DFT results

Compound; Space group; Case; Method; Result; observed
Ga2AsSb; P3m1; at 6 GPa; PBEsol; lowest q = 0 optical phonon frequency ν_opt (minus sign if imaginary) 27.00 cm^-1; -
Ga2SiTe; I-42d; uniaxial [001] strain of +2%, laterally clamped; PBEsol; lowest q = 0 optical phonon frequency ν_opt (minus sign if imaginary) 59.50 cm^-1; -
TiCr5; C2/m; (010) biaxial strain, ε = -1.6%; PBEsol; lowest q = 0 optical phonon frequency ν_opt (minus sign if imaginary) 227.6 cm^-1; -
Ge5SnS4Se2; P-3m1; -; r2SCAN; lowest q = 0 optical phonon frequency ν_opt (minus sign if imaginary) -129.5 cm^-1; -
PtNi3; R-3m; +3% shear strain between [1-100] and [0001]; PBEsol; lowest q = 0 optical phonon frequency ν_opt (minus sign if imaginary) 70.97 cm^-1; -
ordered Hg0.25Zn0.75S; P3m1; -; PBEsol; lowest q = 0 optical phonon frequency ν_opt (minus sign if imaginary) 29.68 cm^-1; -
RbAgH2Cl4; I222; fixed RbAgH2Br4 cell; r2SCAN; "lowest q = 0 optical phonon frequency ν_opt (minus sign if imaginary) -87.33 cm^-1; ⟨ε∞⟩ 2.457; zero-frequency electronic refractive index (directional average) 1.567"; -
Mg5Rh6Si; Cmmm; -; SevenNet-0 (machine-learned potential); lowest q = 0 optical phonon frequency ν_opt (minus sign if imaginary) 84.30 cm^-1; -
FrCs3Br4; Cmmm; (010) biaxial strain, ε = -2.25%; PBEsol; "lowest q = 0 optical phonon frequency ν_opt (minus sign if imaginary) 22.14 cm^-1; ⟨ε∞⟩ 2.746; zero-frequency electronic refractive index (directional average) 1.657"; -
Sn2AsTe; R-3m; -; HSE06; lowest q = 0 optical phonon frequency ν_opt (minus sign if imaginary) 20.30 cm^-1; -
W2IrNi; Pmm2; ε_[100] = +3%, uniaxial; PBEsol; lowest q = 0 optical phonon frequency ν_opt (minus sign if imaginary) 94.66 cm^-1; -
BaPt2Cu4; I4/mmm; -; HSE06; lowest q = 0 optical phonon frequency ν_opt (minus sign if imaginary) 68.27 cm^-1; -
CsRbMg2SbP; P-3m1; -; PET-OMat-S (machine-learned potential); lowest q = 0 optical phonon frequency ν_opt (minus sign if imaginary) 23.59 cm^-1; -
ZnHg2SeTe2; P3m1; -; PBEsol; "lowest q = 0 optical phonon frequency ν_opt (minus sign if imaginary) 21.35 cm^-1; lattice thermal conductivity (κxx + κyy + κzz)/3 at 300 K 1.458 W/mK; lattice thermal conductivity parallel to c (300 K) 1.266 W/mK; orientation-averaged phonon thermal conductivity at 300 K for isotopically pure material 1.466 W/mK"; -
Lu2Zn2AsSbO2; P4mm; -; r2SCAN; "lowest q = 0 optical phonon frequency ν_opt (minus sign if imaginary) 38.27 cm^-1; lattice thermal conductivity (κxx + κyy + κzz)/3 at 300 K 3.007 W/mK; phonon thermal conductivity κph in the plane normal to c at 300 K 3.801 W/mK; orientation-averaged phonon thermal conductivity at 300 K for isotopically pure material 3.017 W/mK"; -
Hf3Ti2In; Cmmm; -; HSE06; lowest q = 0 optical phonon frequency ν_opt (minus sign if imaginary) 93.29 cm^-1; -
ordered Cd0.5Zn0.5Se; P3m1; -; PBEsol; "lowest q = 0 optical phonon frequency ν_opt (minus sign if imaginary) 23.44 cm^-1; lattice thermal conductivity (κxx + κyy + κzz)/3 at 300 K 4.204 W/mK; phonon thermal conductivity κph in the plane normal to c at 300 K 4.593 W/mK; orientation-averaged phonon thermal conductivity at 300 K for isotopically pure material 4.306 W/mK"; -
Mg2TiAl; P4/mmm; -; SG4; lowest q = 0 optical phonon frequency ν_opt (minus sign if imaginary) 222.9 cm^-1; -
Nb2Pd; I4/mcm; -; MACE-MPA-0 (machine-learned potential); lowest q = 0 optical phonon frequency ν_opt (minus sign if imaginary) 77.92 cm^-1; -
In3Ga2AsSb4; R3m; -2.25% uniaxial strain along [0001]; r2SCAN; lowest q = 0 optical phonon frequency ν_opt (minus sign if imaginary) 27.18 cm^-1; -
Y4AuZn; P4/mmm; -; WC; lowest q = 0 optical phonon frequency ν_opt (minus sign if imaginary) 56.74 cm^-1; -
Ruddlesden-Popper Sr2TiO4; I4/mmm; -; PBEsol; "lowest q = 0 optical phonon frequency ν_opt (minus sign if imaginary) 113.7 cm^-1; lattice thermal conductivity (κxx + κyy + κzz)/3 at 300 K 5.553 W/mK; phonon thermal conductivity κph in the plane normal to c at 300 K 6.004 W/mK; lattice thermal conductivity parallel to c (300 K) 4.651 W/mK; orientation-averaged phonon thermal conductivity at 300 K for isotopically pure material 5.572 W/mK"; Sr2TiO4 (I4/mmm): thermal conductivity = 2.9 W/(m K) (film, 200 nm, along c, 295 K, time-domain thermoreflectance)
tungstyl chloride; Cmcm; -; LDA; lowest q = 0 optical phonon frequency ν_opt (minus sign if imaginary) 28.99 cm^-1; -
Ta3AlC; Cmcm; -; r2SCAN; lowest q = 0 optical phonon frequency ν_opt (minus sign if imaginary) 91.40 cm^-1; -
Sr2SnI6; C2/m; -; rVV10; lowest q = 0 optical phonon frequency ν_opt (minus sign if imaginary) 18.31 cm^-1; -
Cd4SSeTe2; R3m; -0.5% biaxial strain in the (0001) plane; HSE06; lowest q = 0 optical phonon frequency ν_opt (minus sign if imaginary) 25.59 cm^-1; -
Lu10PN; P2/m; -; PET-OMAD-S (machine-learned potential); lowest q = 0 optical phonon frequency ν_opt (minus sign if imaginary) 29.09 cm^-1; -
MgBeGe2P4; I-4; (001) biaxial strain, ε = -2.4%; PBEsol; lowest q = 0 optical phonon frequency ν_opt (minus sign if imaginary) 103.4 cm^-1; -
TaWIr3Co3; Amm2; -; PET-OMat-S (machine-learned potential); lowest q = 0 optical phonon frequency ν_opt (minus sign if imaginary) 93.76 cm^-1; -
Cd2Al2O5; Ima2; -; SevenNet-l3i5 (machine-learned potential); lowest q = 0 optical phonon frequency ν_opt (minus sign if imaginary) -76.61 cm^-1; -
ordered Lu2Se1.5S1.5; Pmc2_1; -; PBEsol; lowest q = 0 optical phonon frequency ν_opt (minus sign if imaginary) 38.14 cm^-1; -
Ba10CaLa; I4/mmm; (100) biaxial strain, ε = +2%; r2SCAN; lowest q = 0 optical phonon frequency ν_opt (minus sign if imaginary) 25.94 cm^-1; -